With DFT (PBEsol), we obtain for Cd3Zn2S4Te (R3m) (remark: doubtful) a lattice thermal conductivity along the c axis at 300 K of 4.916 W/(m K).

With rVV10, we obtain for 2H-MoTe2 (remark: doubtful) a lattice thermal conductivity along the c axis at 300 K of 2.344 W/(m K). When it is measured, the thermal conductivity is 2.5 W/(m K) (single crystal, along c, 300 K, TDTR).